DFT results

Crystal & Space group & System & Functional & Remark & Result & experimental value \\
\hline
Zr2RhNiCu2In2 & P-4m2 & - & r2SCAN+rVV10 & - & mean atomic volume 16.1 Å^3/atom & - \\
alumotantite (TaAlO$_{4}$) & - & O$_\text{i}$, at the defect's most favorable μ limit & r2SCAN with HSE06 band edges & - & formation energy for E$_{F}$ in the middle of the band gap 3.83 eV & - \\
MgTiO(BO3) & Pmc21 & - & r2SCAN+U & - & total magnetic moment per atom 0.00 Bohr magnetons per atom & - \\
Na3Tl3VBr8 & R-3m & - & r2SCAN+U+rVV10 & - & m(V) 2.62 μ_B & - \\
triclinic LiH$_{4}$IO$_{6}$·H$_{2}$O & P-1, No. 2 & - & r2SCAN+rVV10 & - & mean atomic volume 8.8 Å^3/atom & - \\
monoclinic OsScCa$_{2}$O$_{6}$ & P2$_{1}$/c, No. 14 & - & DFT-r2SCAN & - & total magnetic moment per atom 0.00 Bohr magnetons per atom & - \\
AgMg2AlSe4 & I-42m & Al vacancy & DFT-HSE06 & further charges may be stable & transition level ε(+/0) measured from the VBM 1.31 eV; transition level ε(+/0) measured down from the CBM 1.59 eV; transition level ε(2-/3-) measured from the VBM 2.17 eV; transition level ε(2-/3-) measured down from the CBM 0.73 eV & - \\
tetragonal Ga$_{2}$V$_{6}$C & I4/mmm, No. 139 & - & BEEF-vdW & doubtful: it includes the strain energy of another functional's geometry & enthalpy of formation -0.27 eV/atom & - \\
tetragonal Mo$_{2}$B(101) on a trigonal MgI$_{2}$(0001) substrate & - & - & r2SCAN+rVV10 & - & shortest interatomic distance across the interface 2.82 angstrom; dipole potential step across the interface 1.14 eV & - \\
tetragonal Mn$_{4}$V$_{5}$C$_{2}$ & I4/mmm, No. 139 & - & DFT-r2SCAN & - & crystallographic density D$_{x}$ 6.43 g/cm3; formation energy with respect to competing phases 36 meV/atom; cohesion energy 5.02 eV/atom; DOS at the Fermi level 0.45 per eV per atom & - \\
rhombohedral TiCoO$_{3}$ & R-3, No. 148 & - & r2SCAN+D3 & the highest of several in any direction; with HSE06's ε∞ & long-wavelength LO phonon frequency ω$_{LO}$ 782 cm⁻¹ & - \\
triclinic Ge$_{2}$S$_{3}$Br$_{2}$ & P-1, No. 2 & - & r2SCAN+rVV10 & - & hole eff. mass (6° from [011]) 4.2 m0; hole eff. mass (22° from [1−10]) 9.5 m0; hole eff. mass (17° from [11−1]) 14 m0 & - \\
orthorhombic FeDyO$_{3}$ & - & - & PBE0 & - & enthalpy of formation -2.79 eV/atom & formation enthalpy = -1379 kJ/mol (compiled experimental thermochemistry) \\
orthorhombic SmCsGeS$_{4}$ & P2$_{1}$2$_{1}$2$_{1}$, No. 19 & - & r2SCAN and r2SCAN+rVV10 & signs depend on the cell's orientation & electronic part of the linear electro-optic coefficient r$_{52}$ -0.11 pm/V; electronic part of the linear electro-optic coefficient r$_{41}$ -0.12 pm/V; electronic part of the linear electro-optic coefficient r$_{63}$ -0.09 pm/V & - \\
triclinic Al$_{2}$AgCuSe$_{2}$Te$_{2}$ & P1, No. 1 & - & TM & - & calculated E$_{g}$ (direct) 1.333 eV & - \\
Zn3BeS4 & I-42m & electrons & HSE06+SOC & - & maximum power factor per unit relaxation time (PF/τ) for Seebeck magnitudes ≥ 100 μV/K at 300 K 2.0 ×10¹⁰ W/(m K² s); maximum power factor per unit relaxation time (PF/τ) for Seebeck magnitudes ≥ 100 μV/K at 600 K 14 ×10¹⁰ W/(m K² s) & - \\